compound & symmetry & system & functional & remark & result & measured \\
\hline
Ho2SiO4Se & Pbcm & - & DFT-r2SCAN & - & Se 4p orbital occupancy per atom 4.8; occupied Se 4p band center relative to the valence band maximum -1.85 eV & - \\
Pu4PS3 & I4/mmm & - & DFT-r2SCAN & - & Pu–P nearest-neighbor distance 2.83 Å; Pu–S nearest-neighbor distance 2.84 Å & - \\
O$_{2}$Rb$_{9}$ & No. 11 & - & r2SCAN+rVV10 & - & resistivity–mean free path product along the worst axis 193 ×10⁻¹⁶ Ω m²; current spin polarisation P 17 % & - \\
PtRuW$_{2}$ & No. 47 & - & MACE-MPA-0 (machine-learned potential) & - & bulk modulus B$_{0}$ 306 GPa & - \\
Al$_{2}$PtSr & No. 166 & - & DFT-PBEsol & - & ΔE$_{f}$ -0.71 eV atom⁻¹ & - \\
BaIn$_{5}$Sc$_{4}$ & No. 123 & - & DFT-r2SCAN & - & bulk modulus B$_{0}$ 57 GPa & - \\
K2Fe2AlGaH12 & C2 & - & DD-RSH-CAM & - & calculated band gap 4.83 eV & - \\
Cd4TeSe3 & P-43m & electrons & r2SCAN with spin–orbit coupling & - & Seebeck coefficient α for a doping density of 1e+18/cm³ at 900 K -342 μV/K; Seebeck coefficient α for a doping density of 1e+19/cm³ at 900 K -169 μV/K & - \\
aragonite CaCO3 & Pnma & - & DFT-r2SCAN & - & average Ca Bader charge 1.67 e; average C Bader charge 2.34 e; average O Bader charge -1.34 e & - \\
Au$_{2}$GePdSr & No. 44 & - & DFT-r2SCAN & - & mean Sr Bader volume 18.3 Å^3; mean Pd Bader volume 20.5 Å^3; mean Au Bader volume 24.5 Å^3; mean Ge Bader volume 17.3 Å^3 & - \\
tetragonal W$_{5}$Si$_{3}$ (110) on top of cubic CsAu (110) & - & - & r2SCAN+rVV10 & this method failed a lab check: work of separation & work of separation per unit area 1.38 J m-2 & - \\
Fe$_{4}$Hf$_{3}$Nb & No. 123 & - & DFT-PBEsol & - & DOS near E$_{F}$ (about ±0.2 eV) 0.616 states/eV per atom; spin polarization near the Fermi level 54.98 %; maximum local spin moment 0.676 Bohr magnetons; E$_{MCA}$ (positive: easy axis, negative: easy plane) 0.007 meV per atom; MAE per unit volume (positive for easy-axis anisotropy) 0.073 MJ/m³; atomic orbital magnetic moment (most magnetic element) 0.009 Bohr magnetons & - \\
Mn5Fe4Ge2Se5 & I4/mmm & - & DFT-r2SCAN & - & bulk modulus B$_{0}$ 79 GPa & - \\
CGaTa$_{2}$ & No. 160 & - & DFT-r2SCAN & - & lattice parameter along the a axis 3.087 Å; lattice parameter c 20.55 Å; mass density 13.03 g/cm3; avg. NN distance r$_{NN}$ 2.332 Å & CGaTa2 (P63/mmc): density = 13.01 g/cm³ (X-ray diffraction) \\
Cl$_{6}$Li$_{2}$Te & No. 162 & +4.5% [1$\bar{1}$00] uniaxial strain & DFT (LDA) & - & calculated band gap 2.65 eV & - \\
FeNa$_{2}$Se$_{2}$ & No. 72 & - & DFT-r2SCAN & - & energy above the convex hull 1 meV per atom; E$_{coh}$ per atom 3.35 eV atom⁻¹; mass density 3.75 g/cm3 & - \\
Ba$_{3}$O$_{7}$RuZr & No. 107 & - & DFT-r2SCAN & - & barium 5d density of states at the Fermi energy per eV per barium atom 0.019; zirconium 4d density of states at the Fermi energy per eV per zirconium atom 0.014; ruthenium 4d density of states at the Fermi energy per eV per ruthenium atom 1.09; oxygen 2p density of states at the Fermi energy per eV per oxygen atom 0.066 & - \\
BaNp$_{2}$Rb$_{2}$S$_{7}$ & No. 139 & - & DFT-HSE06 & - & calculated minimum vertical gap between the valence and conduction bands 1.16 eV & - \\
In$_{2}$MgN$_{4}$Sn & No. 31 & - & r2SCAN+rVV10 & - & average volume per atom 14.6 Å3/atom & - \\
CuSiO$_{3}$ (copper(II) metasilicate) & No. 51 & (001) plane strained biaxially by -2.4% & PBE0 & not the ground state & calculated band gap 4.46 eV & unstrained CuSiO3 (dehydrated dioptase, R-3): band gap = 3.52 eV (powder, 300 K, UV-VIS reflectance) \\
CuTa$_{2}$O$_{6}$ (copper(II) tantalate) & No. 47 & - & DFT-r2SCAN & - & energy above the convex hull 5 meV per atom; E$_{coh}$ per atom 6.66 eV atom⁻¹; mass density 8.15 g/cm3; heat of formation with spin-orbit effects included -2.566 eV atom⁻¹; spin-orbit-corrected cohesive energy E$_{coh}$ 6.56 eV atom⁻¹ & - \\
AsIZn$_{2}$ & No. 122 & - & r2SCAN+rVV10 & - & hole eff. mass (ab plane) 0.52 mₑ; c-axis hole mass m$_{h}$,c 0.78 mₑ & - \\
Al$_{4}$PdSc & No. 63 & - & DFT-r2SCAN & - & unscreened Drude ħω_p 4.09 eV; minimum Drude plasma frequency over polarization directions 2.63 eV; lowest-energy plasmon 15.58 eV; solar absorptance of an opaque sample 38 %; VLT (10 nm film) 15 %; hyperbolic bandwidth 0.00 eV & - \\
BaSe$_{4}$TiZn & No. 125 & - & r2SCAN with spin–orbit coupling & - & intrinsic a-axis thermopower at 900 K 629 μV/K & - \\
sulfoapatite Ba$_{10}$O$_{24}$P$_{6}$S & - & - & DFT-r2SCAN & - & conduction-band density-of-states effective mass 1.4 mₑ; effective density of states in the conduction band at room temperature 4.2e+19 cm⁻³; energy separation between the two lowest conduction bands 1.44 eV; valence-band hole effective mass 17 mₑ; hole DOS effective mass 12 mₑ; valence-band effective DOS at room temperature 1.1e+21 cm⁻³ & - \\
Mo$_{5}$Ta & No. 65 & - & DFT-r2SCAN & - & interband part of Im ε(ω) at a photon energy of 0.5 eV 40; interband part of Im ε(ω) at a photon energy of 0.75 eV 22; interband part of Im ε(ω) at a photon energy of 1 eV 27; interband part of Im ε(ω) at a photon energy of 1.25 eV 33; interband part of Im ε(ω) at a photon energy of 1.5 eV 33; interband part of Im ε(ω) at a photon energy of 2 eV 27 & - \\
amorphous Zn71Hf29 oxide & - & - & r2SCAN+rVV10 & a learned potential made the glass & ρ 6.956 g/cm3; tensile modulus 105.461 GPa; mean coordination of the cations 4.709; mean bond length 2.024 Å; energy of formation ΔE$_{f}$ -2.340 eV atom⁻¹ & - \\
Ag$_{2}$CmO$_{4}$ & No. 15 & - & r2SCAN shifted to the HSE06 gap & - & refractive index n (λ → ∞) 2.85; ε$_{∞}$ 8.13; n at 589 nm 3.32; birefringence Δn at long wavelengths 0.480; Δn(589 nm) 0.752; direct absorption edge (α = 1 μm⁻¹) 1.59 eV & - \\
tetradymite-type Bi$_{2}$SeTe$_{2}$ & - & -1.5% [1$\bar{1}$00] uniaxial strain & r2SCAN+D3(BJ) & - & elastic strain energy 1.350 meV per atom; applied uniaxial stress (σ > 0 for tension) -0.859 GPa & - \\
AlSc$_{6}$Sn & No. 123 & under +1.5% shear between [001] and [100] & DFT-HSE06 & - & DOS near E$_{F}$ (about ±0.2 eV) 1.327 states/eV per atom; elastic strain energy 0.730 meV per atom; shear stress 0.702 GPa & - \\
(10$\bar{1}$1) Ba$_{3}$IrO$_{9}$Ru$_{2}$ surface & No. 166 & terminated by a half layer of BaO over Ba & DFT-r2SCAN & - & isotropic surface stress f (tensile positive) 0.5 N/m & - \\
C$_{8}$H$_{16}$N$_{2}$O$_{4}$ & No. 14 & - & r2SCAN+rVV10 & - & energy above the convex hull 281 meV per atom; E$_{coh}$ per atom 4.27 eV atom⁻¹; mass density 1.44 g/cm3 & - \\